Calculated properties

(ClO2)SbF6 in P2/c, no. 13 by r2SCAN+rVV10 → formation energy from the elements -1.66 eV/atom
Pt6Cu2B in Fm-3m by GGA-PBE → formation energy from the elements -0.14 eV/atom
MgZn2Se3 in I-4m2 by PW91 (remark: doubtful: it includes the strain energy of another functional's geometry) → formation energy from the elements -0.90 eV/atom
ZrF4 in Im-3m by GGA-PBE → formation energy from the elements -3.59 eV/atom; vs experiment: ZrF4 (β, monoclinic, C2/c): formation enthalpy -456.8 kcal/mol (single crystal, 298.15 K)
Rb3Mo2HBr8 in Cm, no. 8 by r2SCAN+U+rVV10 → formation energy from the elements -1.28 eV/atom
rubidium telluride (Rb2Te) in P-1, no. 2 by r2SCAN+rVV10 → formation energy from the elements -1.06 eV/atom
tungsten vanadium nitride (WVN) in P4/nmm, no. 129 by GGA-PBE → formation energy from the elements -0.34 eV/atom
Cs4MnSb2Cl12 in R-3m by r2SCAN+U+rVV10 → formation energy from the elements -1.74 eV/atom
Be5Sb2Br4 in P31m, no. 157 by r2SCAN+rVV10 → formation energy from the elements -0.42 eV/atom
MoSeS in P-3m1 by r2SCAN+rVV10 → formation energy from the elements -0.86 eV/atom
chalcopyrite CdSiAs2 in I-42d, no. 122 by r²SCAN → formation energy from the elements -0.20 eV/atom; vs experiment: formation enthalpy -74.5 kJ/mol
In2GaP2As in I-4m2, no. 119 by PET-OMAD-S (machine-learned potential) → formation energy from the elements -0.24 eV/atom
NaCrGe2S6 in C2/c, no. 15 by GGA-PBE → formation energy from the elements -0.50 eV/atom
Ca2MgCu3As3 in P63/mmc by r2SCAN+rVV10 → formation energy from the elements -0.77 eV/atom
TaMoN2 in Pmm2 by r²SCAN → formation energy from the elements -0.88 eV/atom
In2HSe3I in Cm, no. 8 by r2SCAN+rVV10 → formation energy from the elements -0.47 eV/atom
In6AsPSb4 in P3m1, no. 156, 1 + 1 superlattice by r²SCAN (remark: doubtful: it includes the strain energy of another functional's geometry) → formation energy from the elements -0.26 eV/atom
antifluorite K2PtCl6 in Fm-3m, no. 225 by PET-OMat-S (machine-learned potential) → formation energy from the elements -1.41 eV/atom; vs experiment: formation enthalpy -1238.5 kJ/mol (single crystal, 298 K)
Zn2NBr in Pna21 by r²SCAN → formation energy from the elements -0.52 eV/atom
LiAsF6 in R-3 by PET-MAD-S 1.6+D3(BJ) (machine-learned potential) → formation energy from the elements -2.62 eV/atom
RbBaP in P4/nmm by r2SCAN+rVV10 → formation energy from the elements -0.82 eV/atom
lead cadmium oxide (PbCdO3) in Pnma, no. 62 by r²SCAN → formation energy from the elements -1.10 eV/atom
Li2CdGe in F-43m by GGA-PBEsol → formation energy from the elements -0.32 eV/atom
UOs2 in P63/mmc by r²SCAN → formation energy from the elements -0.15 eV/atom
TlNbOBr4 in C2 by r2SCAN+rVV10 → formation energy from the elements -1.42 eV/atom
lead vanadium oxide (PbV2O6) in R3m, no. 160 by r²SCAN → formation energy from the elements -2.19 eV/atom; vs experiment: PbV2O6 (Pnma): formation enthalpy -1842 kJ/mol (room-temperature solution calorimetry)
bismuth indium selenide (BiInSe) in R-3m, no. 166 by r2SCAN+rVV10 → formation energy from the elements -0.39 eV/atom
Li4CrN3 in Cmce by r²SCAN → formation energy from the elements -0.78 eV/atom
RbZnAl2P3 in P42/mmc by r²SCAN → formation energy from the elements -0.62 eV/atom
intermetallic KLi2Bi in Fm-3m, no. 225 by r2SCAN+rVV10 → formation energy from the elements -0.55 eV/atom
Sm3O4Br in P4/mmm, no. 123 by GGA-PBE → formation energy from the elements -3.12 eV/atom
Ta2Si4C7 in P-3m1, no. 164 by GGA-PBE → formation energy from the elements -0.05 eV/atom